Computed values

With r2SCAN, we obtain for TaNbW2B4 (space group Pmm2, orthorhombic) a quadrupole coupling size (Nb) of 7.75 MHz and a highest NQR line (Nb) of 1.19 MHz.
With r2SCAN, we obtain for NaHSeO4 (space group P21/c, monoclinic) a mean phonon frequency (Na) of 175 cm-1, a mean phonon frequency (H) of 1632 cm-1, a mean phonon frequency (Se) of 324 cm-1 and a mean phonon frequency (O) of 442 cm-1.
Calculations on CaFI on BiITe with r²SCAN+rVV10 with HSE06 band edges (remark: this method failed a lab check: barrier for holes) yield a hole barrier from the lower sheet into the upper of 1.28 eV.
Calculations on BaSr(CO3)2 (space group C2/c) with r²SCAN shifted to the HSE06 gap yield an onset of direct absorption at 1 per μm of 7.29 eV, a calculated onset above band gap of 0.64 eV, an onset of direct absorption at 10 per μm of 8.12 eV, a direct absorption at 589 nm of 0.00 per μm and an efficiency of an ideal solar cell 0.5 μm thick by direct absorption of 0.0 %.
With r2SCAN, we obtain for TlCuPuS3 (space group Cmcm) an electron mass (along a) of 4.0 m_e, an electron mass (along c) of 5.4 m_e and an electron mass (along b) of 31 m_e.
Calculations on the Mg vacancy in MgZnSeS (space group P3m1, trigonal) (Δμ at the growth limit of lowest defect ΔHf) with r²SCAN with HSE06 band edges yield a formation energy with Fermi level in mid gap of 1.34 eV.
With PET-OMAD-S (machine-learned potential), we obtain for the neutral Sb vacancy in CaZnSbH (space group P3m1, trigonal) (36-atom supercell, elemental reference states) a formation energy of 2.0 eV.
With r2SCAN, we obtain for Pd6GeBi (space group P4/mmm, tetragonal) a unscreened plasma energy of free electrons of 3.53 eV, a least unscreened plasma energy over polarisations of 3.28 eV, a lowest plasmon of 14.11 eV, a plasmonic quality −ε1/ε2 at 633 nm of 0.19, a sunlight absorbed by an opaque piece of 37 % and a daylight through a 10 nm film of 13 %.
With r²SCAN+rVV10, we obtain for MnTi5Te10 (space group P-1, triclinic) a nearest neighbours (Ti–Te) of 2.73 Å and a nearest neighbours (Mn–Te) of 2.79 Å.
With r²SCAN+rVV10, we obtain for Zn3CrO6 (space group P-1) a volume of 11 Å³/atom.
With HSE06, we obtain for orthorhombic BaSi2 a calculated smallest direct gap of 1.503 eV. In the lab, BaSi2 (Pnma) shows a smallest direct gap of 1.39 eV (film, 500 nm, 295 K, direct absorption edge from photocurrent spectrum).
Calculations on Rb2GdTbS4 (space group P-3m1, trigonal) with r²SCAN+rVV10 (remark: 4f levels left out) yield an energy above hull of 1 meV/atom, a density of 4.67 g/cm³ and a net moment without the 4f moments of Tb of 0.00 μB per formula unit.
With r²SCAN+U, we obtain for K2TlPu3O12 (space group R-3m, rhombohedral) an energy above hull of 144 meV/atom and a density of 6.42 g/cm³.
With r2SCAN, we obtain for the neutral Sn vacancy in CaZnSn (space group P63mc, hexagonal) (Sn-rich regime) a unrelaxed formation energy of 2.78 eV.
With r²SCAN+U + spin-orbit coupling, we obtain for electron carriers in majindeite (Mg2Mo3O8) (remark: The electrons are so heavy that they may hop rather than move in bands, which the calculation assumes) a Seebeck coefficient at 300 K (doping 1e+18 per cm³) of -800 μV/K, a Seebeck coefficient at 300 K (doping 1e+19 per cm³) of -602 μV/K, a Seebeck coefficient at 300 K (doping 1e+20 per cm³) of -403 μV/K and a Seebeck coefficient at 300 K (doping 1e+21 per cm³) of -204 μV/K.
Calculations on BaZn(CO3)F2 (space group P63/m, hexagonal) with r2SCAN yield a volume of 13 Å³/atom. Measurements on it find a volume of 12.56 Å³/atom (diffraction).
With r2SCAN, we obtain for SrCu3O4 (space group Cmmm, orthorhombic) a mean phonon frequency (Sr) of 134 cm-1, a mean phonon frequency (Cu) of 219 cm-1 and a mean phonon frequency (O) of 388 cm-1.
Calculations on a free-standing 2D crystal of SiP (bilayer, 180° twist, P on top of Si) with HSEsol yield an electron affinity of 4.4 eV.
Calculations on (C2H6OS)(CHBr3) (space group Cc, monoclinic) with r²SCAN+rVV10 yield an electrons per atom (filled shells, C 2p) of 3.1, a band centre from the valence band top (filled shells, C 2p) of -5.20 eV, an electrons per atom (filled shells, H 1s) of 0.6, a band centre from the valence band top (filled shells, H 1s) of -5.44 eV, an electrons per atom (filled shells, O 2p) of 4.8 and a band centre from the valence band top (filled shells, O 2p) of -2.64 eV.
With rev-vdW-DF2, we obtain for MoO3 (space group Cmcm) (+1.6% biaxial strain in the (100) plane, other dimensions held) an energy relative to the unstrained cell of 3.015 meV/atom and a mean in-plane stress, positive in tension of 2.764 GPa.
Calculations on Al2S3 (space group C2/m, monoclinic) with r2SCAN yield a lowest optical phonon at the zone centre (negative if imaginary) of 83.54 cm⁻¹, a mean lattice thermal conductivity at 300 K of 2.071 W/(m K) and a mean lattice thermal conductivity at 300 K with a single isotope of each element of 2.073 W/(m K).
Calculations on Cs2CuNiCl6 (space group P-3m1, trigonal) (lattice parameters set to Rb2CuNiCl6 values) with r2SCAN (remark: doubtful) yield a spin polarisation near the Fermi level of -99.99 %.
With PBEsol, we obtain for Cu2GaBS4 (space group I-4, tetragonal) an elastic constant C13 of 84.51 GPa, an elastic constant C33 of 149.8 GPa, an elastic constant C44 of 63.79 GPa, a Poisson's ratio (Hill average) of 0.298, a longitudinal speed of sound in a polycrystal of 6.239 km/s and a transverse speed of sound in a polycrystal of 3.346 km/s.
Calculations on Ag2GeSbTe4 (space group P2/m, monoclinic) with r²SCAN+rVV10 yield an elastic constant (C44) of 32.5 GPa, an elastic constant (C55) of 32.1 GPa, an elastic constant (C66) of 30.1 GPa, an elastic constant (C15) of -11.7 GPa, an elastic constant (C25) of 11.8 GPa and an elastic constant (C35) of 0.0 GPa.
Calculations on MgRuF6 (space group P-31c) with r2SCAN yield a mean electron effective mass of 18.00 m_e.
With r²SCAN+rVV10, we obtain for the MgMoTeO6(0 0 1) surface (space group P21212, orthorhombic) a surface ionization energy of 8.2 eV.
With r2SCAN, we obtain for Sr2YAgS4 (space group P2/m, monoclinic) a shear modulus of 29.4 GPa, a Young's modulus of 76.0 GPa, a Poisson ratio of 0.29, a density of 4.26 g/cm³, a hydrostatic bulk modulus of 61.6 GPa and a universal anisotropy index of 0.25.
With B3LYP, we obtain for CdZnSeTe (space group P3m1, trigonal) (-1.5% biaxial strain parallel to (0001)) a calculated smallest direct gap of 1.200 eV, an energy relative to the unstrained cell of 3.726 meV/atom and a mean in-plane stress, positive in tension of -1.282 GPa.
Calculations on HfGeTe4 (space group Cmc21, orthorhombic) with r²SCAN+rVV10 yield an isochoric specific heat at 298 K of 0.190 J/(g K).
Calculations on HfCuIn (space group P-62m, hexagonal) with HSE06 yield a calculated band gap of 0.0 eV.
Calculations on a Si-on-B substitution in AgBS2 (space group R3c, rhombohedral) (Δμ at the growth limit of lowest defect ΔHf) with r²SCAN with HSE06 band edges yield a formation energy with Fermi level at valence band top (charge +1) of 0.71 eV, a formation energy with Fermi level at valence band top (charge 0) of 2.26 eV and a formation energy with Fermi level at valence band top (charge -1) of 2.90 eV.
With r²SCAN+rVV10, we obtain for CsRbZrTe3 (space group C2/c, monoclinic) a formation energy of -1.2 eV/atom.